Computed values

r²SCAN run on monoclinic Ba₃CaSb₂O₉ (C2/c), (1 0 0) face, a half layer of O termination above a half layer of O and O finished: specific surface energy = 1.05 J m-2
PBEsol run on tetragonal BaAg₂P₂ (I4/mmm) finished: volume per atom = 20.4 Å³/atom
r²SCAN run on wurtzite CdS (P63mc), +1% uniaxial strain along [1-100] finished: a-axis length = 4.194 Å, unit-cell parameter c = 6.756 Å, mass density = 4.697 g cm⁻³, average nearest-neighbour interatomic distance = 2.549 Å, shortest center-to-vertex distance in the Cd coordination polyhedron = 2.549 Å, maximum first-shell bond length around cadmium = 2.554 Å [lab value: unstrained CdS (greenockite, P63mc): density 4.9 g/cm³ (298 K, specific gravity); unstrained CdS (hexagonal, P63mc): a = 4.137, c = 6.716 Å]
r2SCAN+rVV10 run on orthorhombic Ca₂AgPaS₅ (Cmc2₁) finished: ΔE_hull = 58 meV atom⁻¹, cohesive energy = 5.08 eV per atom, mass density = 4.28 g cm⁻³, formation energy E_f calculated with spin–orbit coupling (SOC) = -1.771 eV per atom
r2SCAN+rVV10 run on W(100) (Im-3m)/PbSe(100) (Fm-3m) finished: minimum interfacial distance = 2.71 Å
HSE06 run on monoclinic Pt₂Pd₂Zn (C2/m) finished: volume per atom = 14.8 Å³/atom
r2SCAN+rVV10 with HSE06 band edges run on chalcopyrite copper indium telluride, Inᵢ defect finished: no. of unpaired electrons for defect charge +2 = 1, no. of unpaired electrons for defect charge +1 = 0.00, no. of unpaired electrons for defect charge -1 = 0.00
PET-OMat-S (machine-learned potential) run on monoclinic Rb₂YSbTe₄ (P2/m) finished: lowest ω_opt(Γ) (< 0 if imaginary) = 39.01 1/cm
r2SCAN+rVV10 run on orthorhombic K₂Cd₃Te₄ (Pnma) finished: E_form = -0.80 eV per atom
r2SCAN+U run on triclinic Co₇(HPO₄)₄(PO₄)₂ (P-1) finished: volume per atom = 10.3 Å³/atom [lab value: volume 10.27 Å³/atom (diffraction)]
r²SCAN run on KRhF6 (R-3m) finished: magnetic moment = 0.00 μB/atom
r2SCAN+rVV10 run on orthorhombic NaCuThSe₃ (Cmcm) finished: E_form = -1.44 eV per atom
r²SCAN run on LaMg5Ga2 (Immm) finished: C_abs/V of a small sphere in water (400–700 nm) = 14 μm²/μm³, C_abs/V of a small sphere in water (700–1350 nm) = 3.9 μm²/μm³
r2SCAN+rVV10 run on monoclinic Ni₃IrTe₈ (C2/m) finished: occupation n_3d per Ni atom = 8.8, occupied Ni 3d band centre relative to EF = -2.54 eV, occupation n_5d per Ir atom = 8.1, occupied Ir 5d band centre relative to EF = -3.08 eV, occupation n_5s per Te atom = 1.9, occupied Te 5s band centre relative to EF = -11.78 eV
r²SCAN run on monoclinic TiMo₂C₂ (C2/c) finished: single-crystal elastic constant C44 = 155 GPa, single-crystal elastic constant C55 = 202 GPa, single-crystal elastic constant C66 = 127 GPa, single-crystal elastic constant C15 = -43.1 GPa, single-crystal elastic constant C25 = 8.5 GPa, single-crystal elastic constant C35 = 9.3 GPa
r2SCAN + spin-orbit coupling run on tetragonal Y₂Cu₂O₂TeSe (P4mm), n-type conduction finished: thermopower at 300 K for a doping level of 1e+18 cm⁻³ = -364 uV/K, thermopower at 300 K for a doping level of 1e+19 cm⁻³ = -178 uV/K, thermopower at 300 K for a doping level of 1e+20 cm⁻³ = -62 uV/K, thermopower at 300 K for a doping level of 1e+21 cm⁻³ = -69 uV/K
HSE06 run on antifluorite magnesium germanide (Fm-3m), Cu_Mg defect finished: (0/-1) level relative to the valence band maximum = 0.02 eV, (0/-1) level's depth below the conduction band minimum = 0.49 eV
r²SCAN run on orthorhombic MoRu₃ (Pmmn) finished: unscreened free-electron (Drude) plasma energy = 5.91 eV, lowest unscreened intraband plasma energy over electric-field directions = 5.06 eV, lowest bulk plasmon energy = 10.89 eV, solar absorptance αs (opaque) = 31 %, visible light transmission (VLT) through a 10 nm film = 9 %, spectral extent of optical hyperbolicity = 0.00 eV
r2SCAN+rVV10 run on Gd2TeS2 (P-3m1) finished: occupation n_5d per Gd atom = 1.8, occupation n_4f per Gd atom = 7.1, occupied Gd 4f band center relative to the valence band maximum = -4.84 eV, occupation n_5s per Te atom = 1.7, occupied Te 5s band center relative to the valence band maximum = -10.24 eV, occupation n_5p per Te atom = 4.7
r2SCAN+rVV10 with HSE06 band edges run on PtTeSe/PtSe₂ vdW heterojunction (remark: this method failed a lab check: barrier for holes) finished: valence band step from PtTeSe to PtSe₂ = -0.276 eV
the study of adsorption in HSE06 (starting from r2SCAN's structures) run on T2-MgAl₂C₂, (0001) face finished: energy of adsorption of CO from the Heyd–Scuseria–Ernzerhof (HSE06) functional = -0.89 eV
r2SCAN with HSE06's shift run on a-Zn₀.₃₉Sn₀.₃₁Mg₀.₃O₁.₃₁ (remark: a learned potential made the glass) finished: refractive index at a wavelength of 633 nm = 1.960
r²SCAN run on triclinic Ni₂Co₂Te₅ (P-1) finished: magnetic moment = 0.00 μB/atom
r²SCAN run on rhombohedral EuPtAl₂ (R-3m) finished: E_form = -0.88 eV per atom
r2SCAN + spin-orbit coupling run on V3Mo3Al2 (R32) finished: net spin magnetization = 0.11 T
r²SCAN run on tetragonal La₂Mn₂N₅ (I4/mmm) finished: volume per atom = 12.7 Å³/atom
GAM run on Cd2GeSiN4 (I-4) finished: bulk modulus B0 = 142 GPa
r²SCAN run on rhombohedral AgAl₄ (R-3m) finished: volume per atom = 16.2 Å³/atom
r²SCAN run on hexagonal Nb₂Ir₂SiGe (P-6m2) finished: mean density of states in a window of roughly ±0.4 eV centred on EF = 0.308 states/eV per atom
r²SCAN run on monoclinic YScSi₂O₇ (C2), temp. 300 K finished: heat-carrier mean free path (median) = 43 nm, median group velocity of heat-carrying phonons = 3.6 km/s, median heat-carrier lifetime = 8.9 ps
r2SCAN with HSE06 band edges run on CdS(000-1)–Re interface (remark: this method failed a lab check: a barrier's change between two contacts on one III–V crystal; this method failed a lab check: a barrier's change between two nitrides or other such compounds on Si or Ge) finished: n-type Schottky barrier = 1.01 eV, p-type Schottky barrier = 1.16 eV
r2SCAN+rVV10 run on ZnSe(110) (F-43m)/TiO₂(112) (I4₁/amd), coincidence cell 2 finished: interface separation energy = 0.506 J m-2, minimum interfacial distance = 1.96 Å, dipole potential step across the interface = -0.144 eV